- Ge1 Mg1 N5 Sc3 (Pm, #6): DFT-r2SCAN formation energy -1.52 eV/atom
- Au2 Si2 Y1 (P4/nmm, #129): DFT-r2SCAN average interband ε₂ between 800 and 2500 nm 23
- Bi2 S5 Sr2 (P-3m1, #164): r2SCAN+rVV10 shifted to the HSE06 gap calculated E_onset − Eg 0.53 eV, direct absorption edge (α = 10 μm⁻¹) 2.85 eV, α_dir(589 nm) 0.46 per μm, ideal solar cell efficiency for a 0.5 μm thick absorber with direct absorption only 14.9 %
- KGdTe2 (R-3m), (11-20) surface, 8.9 Å film: DFT-r2SCAN surface electron affinity (EA) 2.99 eV
- Li29MgZnO(CN2)15(NH2) (P1): r2SCAN+rVV10 volume per atom 11.6 Å3/atom
- Cu3Au-type HfIr3(110)/tetragonal PbTiO3(100) interface: r2SCAN+rVV10 shortest distance across the interface 2.06 Å, interface dipole 0.42 eV
- Bi1 Cd1 H1 Sr1 (P4/nmm, #129): rev-vdW-DF2 (remark: doubtful) real refractive index (589 nm) 4.841
- Fe1 Pd5 V2 (I4/mmm, #139): SevenNet-0 (machine-learned potential) lowest zone-center optical phonon frequency (negative if imaginary) -81.59 cm-1
- Ba3 In2 P4 (Pnnm, #58): r2SCAN+rVV10 Ba RMS displacement per axis at 298 K 0.110 Å, In RMS displacement per axis at 298 K 0.097 Å, P RMS displacement per axis at 298 K 0.100 Å
- Mn2TeS6 (C2/m), at 600 K: r2SCAN+rVV10 lattice thermal conductivity 4.6 W/(m·K), isotope-pure lattice thermal conductivity (LTC) 4.6 W/(m·K), lattice thermal conductivity at a grain size of 100 nm 3.3 W/(m·K), lattice thermal diffusivity 2.3 mm²/s, constant-volume heat capacity 1.95 MJ/(m³ K), anharmonic phonon linewidth as a percentage of phonon frequency (weighted by heat capacity) 2.5
- GaAs0.875P0.125/Al0.3125Ga0.6875As interface, coherently strained to (001)-oriented GaAs: HSE06 + spin-orbit coupling conduction band offset Ec(Al0.3125Ga0.6875As) − Ec(GaAs0.875P0.125) 0.169 eV, valence band offset Ev(GaAs0.875P0.125) − Ev(Al0.3125Ga0.6875As) 0.148 eV, calculated bandgap of GaAs0.875P0.125 1.40 eV, calculated bandgap of Al0.3125Ga0.6875As 1.72 eV
- Ag1 Al1 O2 (Pna2_1, #33): DFT-PBEsol volume per atom 12.6 Å3/atom; vs experiment: volume 12.73 Å³/atom (diffraction)
- Zr2TiO6 (P42/mnm), electrons: HSE06 + spin-orbit coupling Seebeck coefficient at 900 K and a carrier concentration of 1e+18 cm⁻³ -846 uV/K, Seebeck coefficient at 900 K and a carrier concentration of 1e+19 cm⁻³ -648 uV/K, Seebeck coefficient at 900 K and a carrier concentration of 1e+20 cm⁻³ -449 uV/K, Seebeck coefficient at 900 K and a carrier concentration of 1e+21 cm⁻³ -250 uV/K
- Bi1 Cl6 In1 Sn1 (P-31c, #163): r2SCAN+rVV10 average QTAIM charge of Bi 1.75 e, average QTAIM charge of In 0.85 e, average QTAIM charge of Sn 1.35 e, average QTAIM charge of Cl -0.66 e
- CuBe2GaSe4 (I-42m), holes: HSE06 + spin-orbit coupling (S²σ/τ)_max at T = 300 K 9.1 ×10¹⁰ W/(m K² s), (S²σ/τ)_max at T = 600 K 34 ×10¹⁰ W/(m K² s), (S²σ/τ)_max at T = 900 K 64 ×10¹⁰ W/(m K² s)
- Cu2 Ge1 S2 Te1 (Imm2, #44): DFT-HSE06 calculated widest band gap in the vicinity of the Fermi level 1.077 eV, calculated occupied-unoccupied gap 1.077 eV
- F6 Na1 Ru1 (R-3, #148): SevenNet-l3i5 (machine-learned potential) (remark: doubtful: it relaxed to a cell whose proportions differ from the given one's by over 8%) compression modulus 4 GPa
- ordered Sc2Te2.5S0.5 (C2/m, #12): r2SCAN+rVV10 average QTAIM charge of Sc 1.69 e, average QTAIM charge of Te -1.05 e, average QTAIM charge of S -1.49 e
- Rb2Sc2PaSe6 (C2/m): r2SCAN+rVV10 saturation magnetization 0.035 T
- Mg1 Mn1 S4 Sn1 (Imma, #74): DFT-r2SCAN calculated band gap 0.00 eV
- ML BiOI contacted by Cr(100): r2SCAN+rVV10 with HSE06 band edges (remark: this method failed a lab check: a barrier's change between two contacts, against spectra) p-type Schottky barrier height 2.75 eV
- SnGeTe2 (R3m): r2SCAN+rVV10 crystallographic density Dx 6.27 g/cm3, formation energy ΔEcp relative to the most competing phases 24 meV atom⁻¹, atomization energy per atom 3.29 eV/atom
- Ba1 Mo2 Na2 O8 (C2/c, #15): DFT-HSE06 calculated smallest valence-to-conduction band separation at the same k-point 5.72 eV, calculated Eg^SOC 5.66 eV
- Nb1 Ni5 Ti6 (Cmmm, #65): DFT-r2SCAN magnetic moment per atom 0.00 Bohr magnetons per atom
- Ge1 Mg1 O4 Zn1 (P4_122, #91): DFT-r2SCAN K/μ 2.04, longitudinal speed of sound 7.51 km/s, sound velocity vT (shear mode) 4.09 km/s, average sound velocity 4.56 km/s, Debye temperature 625 K, lower limit of lattice thermal conductivity 1.9 W/(m·K)
- O6 Ru1 Sr2 Y1 (C2/m, #12): WC magnetic moment per atom 0.30 Bohr magnetons per atom
- Pb5 Po1 S4 (Immm, #71): DFT-HSE06 calculated band gap 0.22 eV
- MgLaRhGe2 (I-4m2), Sr substituting for La, 1 in 5: DFT-r2SCAN density of states N(E) averaged over approximately EF ± 0.4 eV 0.509 states/eV per atom
- Sb1 Sr1 Zr1 (P4/nmm, #129): r2SCAN+rVV10 unsigned quadrupole coupling constant (QCC) of Zr 13.3 MHz, highest ν_NQR(Zr) 3.99 MHz, principal EFG component Vzz at the Sb site 4.13 ×10²¹ V/m², antimony electric field gradient (EFG) asymmetry parameter 0.00, unsigned quadrupole coupling constant (QCC) of Sb 54.3 MHz, highest ν_NQR(Sb) 16.3 MHz
- ordered In0.6Al0.4P (C2/m, #12), (010) face, t_film = 7.5 Å: DFT-r2SCAN mean NN distance 2.477 Å, geometric slab thickness excluding atomic radii 5.925 Å, shortest interatomic distance d_min 2.348 Å
- N6 Sr3 U1 Zr2 (C2/m, #12), at a temperature of 600 K: DFT-r2SCAN (remark: metallic, and in good metals electrons carry most of the heat; the lattice part leaves out scattering by electrons, so may be too high) lattice contribution to the thermal conductivity along a within one grain of size 100 nm 2.9 W/(m·K), grain-interior phonon thermal conductivity parallel to b at 100 nm grain size 2.9 W/(m·K), c-axis κph within one 100 nm crystallite 2.7 W/(m·K)
- Au5 Ba8 (C2/m, #12): DFT-r2SCAN nearest-neighbour Ba–Au distance 3.23 Å